Q: What does PBE0@PBE give for the (0001) surface of ilmenite-type MgGeO3 (R-3) (9.2 Å film)?
A: The computed bandgap is 6.27 eV.
Measurements on bulk MgGeO3 (Pbca) find an optical gap of 5.68 eV (polycrystal, 295 K, diffuse reflectance).

Task: estimate the PBE+D3(BJ) result for beta-tin (pressurized to 4.5 GPa).
Answer: lowest zone-center optical phonon frequency (negative if imaginary) 46.20 cm⁻¹

Task: estimate the PET-OMAD-S (machine-learned potential) result for ZnAl2Se4 (I-4).
Answer: mean atomic volume 23.5 Å³/atom
In the lab, it shows a volume of 23.58 Å³/atom (diffraction).

Q: What does r2SCAN, of the electrons alone, at long wavelengths give for KIn(CO₃)₂ (Pbcn)?
A: The n is 1.634 and the birefringence is 0.143.

Task: estimate the DFT-PBEsol result for Ti₂CrCN₂ (P3̄m1) (under biaxial strain of -1.5% in the (112̄0) plane).
Answer: mean atomic volume 9.0 Å³/atom

Task: estimate the r2SCAN+U result for Sr₂ScUO₆ (Fm3̄m) (remark: the magnetic order is undecided).
Answer: magnetization M 0.00 μB/atom

Task: estimate the MACE-MPA-0+D3(BJ) (machine-learned potential) result for a freestanding sheet of WSSe (R3m) (2-layer stack).
Answer: cleavage energy 0.54 J m-2

Q: What does DFT (r2SCAN) give for LiBe₄AlN₄ (P2/c)?
A: The density is 3.02 g/cm³, the E_hull (compound itself excluded from the hull) is 41 meV atom⁻¹ and the energy of cohesion is 5.15 eV/atom.

Q: What does hybrid DFT (HSE06) give for K₂BeO₂ (P2₁/c)?
A: The computed smallest direct gap is 4.92 eV.

Q: What does LAK give for NaCl-type mercuric sulfide?
A: The electronic density of states near the Fermi level (within about 0.2 eV) is 0.349 states/eV per atom and the mean carrier speed at the Fermi energy is 4.858 10⁵ m/s.

Q: What does r2SCAN, for the best-conducting or the mean polarisation give for BaPdIn₂ (Cmcm)?
A: The lowest plasmon energy for the electric field along the most conductive direction or averaged over directions is 10.50 eV.

Q: What does PBEsol, Reuss's bound at 300 K give for AuAl₈ (Cmmm)?
A: The PBEsol-calculated K_Reuss at 300 K is 81.5 GPa.

Task: estimate the r2SCAN+rVV10, averaged at 300 K result for TlAgSe (Pnma).
Answer: average hole effective mass 0.62 m_e

Q: What does hybrid DFT (HSE06) give for the (110) surface plane of ordered In₀.₅Al₀.₅N (I4̄2d) (thickness t = 4.9 Å)?
A: The computed minimum vertical band gap is 1.935 eV.
Experiment gives In0.5Al0.5N (alloy, wurtzite, P63mc) an optical gap of 2.56 eV (film, sputtered on sapphire, degenerate n-type 10^20-10^21 cm-3, Burstein-Moss shifted).

Task: estimate the DFT-PBE result for ordered Cs₁.₅Rb₁.₅AuTe (R3).
Answer: density 3.61 g/cm³, E_hull (compound itself excluded from the hull) 64 meV atom⁻¹ and energy of cohesion 2.21 eV/atom

Task: estimate the DFT-PBE result for cubic boron phosphide (under biaxial strain of -0.75% in the (110) plane).
Answer: average electron effective mass 0.33 m_e
As measured, unstrained BP (zincblende, F-43m) has an electron mass of 0.67 m_e (300 K).

Task: estimate the DFT (LDA) result for NiCoSi₂ (P4/mmm) (fixed RuCoSi₂ cell).
Answer: electronic density of states near the Fermi level (within about 0.2 eV) 0.620 states/eV per atom and mean carrier speed at the Fermi energy 3.834 10⁵ m/s

Q: What does DFT (r2SCAN) give for OsReO₆ (P4/mmm)?
A: The ΔH_f is -1.43 eV/atom.

Task: estimate the DFT-PBE result for Sr₂ZnN₂ (I4/mmm) (fixed Ca₂ZnN₂ cell) (remark: doubtful).
Answer: average electron effective mass 0.73 m_e

Q: What does r2SCAN, on the structure from r2SCAN+D4 give for beta-gallium oxyhydroxide?
A: The high-frequency dielectric constant calculated with r2SCAN is 3.65.

Task: estimate the DFT-PBEsol result for GaAlAs2 (P3m1) (at 4 GPa).
Answer: lowest zone-center optical phonon frequency (negative if imaginary) 52.82 cm⁻¹, κ_l,avg (300 K) 30.24 W/m·K, basal-plane (⊥ c) lattice thermal conductivity at T = 300 K 32.44 W/m·K and isotopically pure lattice thermal conductivity κ_pure at 300 K, averaged over x, y and z 30.62 W/m·K
In the lab, Al0.5Ga0.5As (alloy, F-43m) at ambient pressure shows a thermal conductivity of 11 W/(m K) (alloy).

Task: estimate the a calculation of effective masses (r2SCAN on HSE06+D3's structure, without spin-orbit coupling) result for CdGeSb2Br4 (P3m1).
Answer: minimum eigenvalue of the hole effective-mass tensor 0.25 m_e, energy separation to the next band at the valence band maximum 0.00 eV, minimum energy separation to the next conduction band for states near the CBM 0.70 eV and smallest energy separation to the next band among states near the valence band maximum 0.00 eV

Q: What does DFT-PBEsol give for MgCdSe2 (P3m1) (on the lattice of MgZnSe2)?
A: The orientationally averaged effective hole mass (harmonic average) is 0.361 m_e.

Q: What does r2SCAN+U give for La₂AlCrO₆ (R3̄)?
A: The computed smallest direct gap is 3.45 eV.